Simulation summary

r²SCAN+U+rVV10 gives Fr3MoCl6 (P-31c) an energy above hull of 63 meV/atom, a density of 3.95 g/cm³ and a formation energy with spin-orbit coupling of -1.855 eV/atom.
r²SCAN gives ZrCrAgSe4 (No. 74) a largest spin moment within a sphere of 2.96 μB and a best other order less best altermagnet of -38 meV per magnetic atom.
GW (G0W0 from r²SCAN) gives calcium thioaluminate (CaAl2S4) (No. 97) (under uniaxial strain of +0.8% in the [100] direction) a calculated smallest direct gap of 5.638 eV. Experiment gives unstrained CaAl2S4 (Fddd) a band gap of 4.83 eV (single crystal, 13 K, optical absorption).
r²SCAN gives ZnNi4Sb (No. 12) an elastic constant (C11) of 269 GPa, an elastic constant (C12) of 152 GPa, an elastic constant (C13) of 101 GPa, an elastic constant (C22) of 258 GPa, an elastic constant (C23) of 142 GPa and an elastic constant (C33) of 271 GPa.
r²SCAN gives Zr2SiN4 (No. 55) a formation energy of -1.41 eV/atom.
r²SCAN predicts that SnIr2Ge (No. 57) (2/2 superlattice) has a volume of 17.6 Å³/atom.
HSE gives K3La2CeO6 (C2/m) a calculated least direct gap of 2.73 eV.
r²SCAN gives CoNi7Si8 (P-1) a plasma frequency of 3.87 eV, a rms Fermi velocity of 5.23 ×10⁵ m/s, a resistivity times mean free path of 18.6 ×10⁻¹⁶ Ω m², a lowest plasma frequency of 3.55 eV, a highest plasma frequency of 4.30 eV and a resistivity times mean free path along best axis of 16.6 ×10⁻¹⁶ Ω m².